| compound | space group | functional | result | measured |
|---|---|---|---|---|
| barium triflate | No. 15 | r²SCAN+rVV10 shifted to the HSE06 gap | refractive index at 589 nm (at 6° from a) 1.52; refractive index at 589 nm (along b) 1.56; refractive index at 589 nm (nearly perpendicular to the ab plane) 1.57 | - |
| Nb(AsF6)F4 | P-1 | r²SCAN+rVV10 shifted to the HSE06 gap | refractive index at 589 nm (at 38° from b) 1.49; refractive index at 589 nm (at 6° from a) 1.51; refractive index at 589 nm (at 38° from c) 1.53 | - |
| Th2CeCa3P6 | No. 12 | r²SCAN+rVV10 shifted to the HSE06 gap | refractive index at 589 nm (along b) 3.12; refractive index at 589 nm (nearly perpendicular to the bc plane) 3.16; refractive index at 589 nm (at 10° from c) 3.10 | - |
| In2ScK3O6 | No. 12 | r²SCAN shifted to the HSE06 gap | refractive index at 589 nm (perpendicular to the ab plane) 1.84; refractive index at 589 nm (along b) 1.93; refractive index at 589 nm (along a) 1.93 | - |
| warwickite-type MgGaO4B | - | r²SCAN shifted to the HSE06 gap | refractive index at 589 nm (along a) 1.77; refractive index at 589 nm (along b) 1.73; refractive index at 589 nm (along c) 1.75 | - |
| CuLuO2 | No. 166 | r²SCAN shifted to the HSE06 gap | refractive index at 589 nm (across c) 2.24; refractive index at 589 nm (along c) 2.05 | - |
| C7H6BrCl | No. 33 | r²SCAN+rVV10 shifted to the HSE06 gap | refractive index at 589 nm (along a) 1.98; refractive index at 589 nm (along b) 1.83; refractive index at 589 nm (along c) 1.72 | - |
| CrHgIO6 | No. 149 | r²SCAN shifted to the HSE06 gap | refractive index at 589 nm (across c) 2.34; refractive index at 589 nm (along c) 2.14 | - |
| OsInLi4O6 | No. 5 | r²SCAN shifted to the HSE06 gap | refractive index at 589 nm (perpendicular to the ab plane) 2.06; refractive index at 589 nm (at 24° from b) 2.17; refractive index at 589 nm (at 24° from a) 2.27 | - |
| C13H13NO2 | No. 9 | r²SCAN+rVV10 shifted to the HSE06 gap | refractive index at 589 nm (along b) 1.66; refractive index at 589 nm (at 33° from c) 1.80; refractive index at 589 nm (at 44° from a) 1.88 | - |
| CmSbBr6 | No. 5 | r²SCAN+rVV10 shifted to the HSE06 gap | refractive index at 589 nm (perpendicular to the ab plane) 2.16; refractive index at 589 nm (along a) 2.22; refractive index at 589 nm (along b) 2.22 | - |
| B17H17S2 | No. 2 | r²SCAN+rVV10 shifted to the HSE06 gap | refractive index at 589 nm (at 27° from c) 1.94; refractive index at 589 nm (at 18° from a) 1.97; refractive index at 589 nm (nearly perpendicular to the ac plane) 2.07 | - |
| Cu2GdKF8 | No. 97 | r²SCAN shifted to the HSE06 gap | refractive index at 589 nm (across c) 1.49; refractive index at 589 nm (along c) 1.52 | - |
| LiUI6 | C2 | r²SCAN+rVV10 shifted to the HSE06 gap | refractive index at 589 nm (along b) 2.69; refractive index at 589 nm (at 8° from a) 2.75; refractive index at 589 nm (nearly perpendicular to the ab plane) 2.95 | - |
| antimony trisulfide | No. 2 | r²SCAN+rVV10 shifted to the HSE06 gap | refractive index at 589 nm (at 47° from c) 2.91; refractive index at 589 nm (at 46° from a) 2.94; refractive index at 589 nm (at 45° from c) 2.99 | - |
| CmS2Br2 | C2/m | r²SCAN+rVV10 shifted to the HSE06 gap | refractive index at 589 nm (along b) 2.09; refractive index at 589 nm (at 27° from c) 2.16; refractive index at 589 nm (at 46° from a) 2.29 | - |
| Ra2P2S6 | No. 14 | r²SCAN+rVV10 shifted to the HSE06 gap | refractive index at 589 nm (along b) 2.24; refractive index at 589 nm (along c) 2.30; refractive index at 589 nm (perpendicular to the bc plane) 2.36 | - |
| AgHF4 | No. 63 | r²SCAN+rVV10 shifted to the HSE06 gap | refractive index at 589 nm (along a) 2.06; refractive index at 589 nm (along b) 1.92; refractive index at 589 nm (along c) 1.48 | - |
| Ag2Cs2SeS | No. 11 | r²SCAN+rVV10 shifted to the HSE06 gap | refractive index at 589 nm (at 15° from c) 1.94; refractive index at 589 nm (at 15° from a) 2.03; refractive index at 589 nm (along b) 2.18 | - |
| In2GeTe4 | No. 82 | r²SCAN+rVV10 shifted to the HSE06 gap | refractive index at 589 nm (across c) 3.22; refractive index at 589 nm (along c) 2.85 | - |
| WS2 | P-6m2 | r²SCAN+rVV10 shifted to the HSE06 gap | refractive index at 589 nm (across c) 3.99; refractive index at 589 nm (along c) 2.75 | WS2 (P63/mmc): refractive index 3.75 (at 1550 nm, in the basal plane, spectroscopic ellipsometry); WS2 (layered, uniaxial, P63/mmc): refractive index 2.44 (at 1550 nm, along c, spectroscopic ellipsometry) |
| orthorhombic AlFeO3 | - | r²SCAN+U shifted to the HSE06 gap | refractive index at 589 nm (along a) 2.09; refractive index at 589 nm (along b) 2.06; refractive index at 589 nm (along c) 2.05 | - |
| MoNbBa2N5 | No. 36 | r²SCAN shifted to the HSE06 gap | refractive index at 589 nm (along a) 3.01; refractive index at 589 nm (along b) 2.83; refractive index at 589 nm (along c) 2.56 | - |
| TbSeBr | No. 59 | r²SCAN+rVV10 shifted to the HSE06 gap | refractive index at 589 nm (along a) 2.34; refractive index at 589 nm (along b) 2.49; refractive index at 589 nm (along c) 2.22 | - |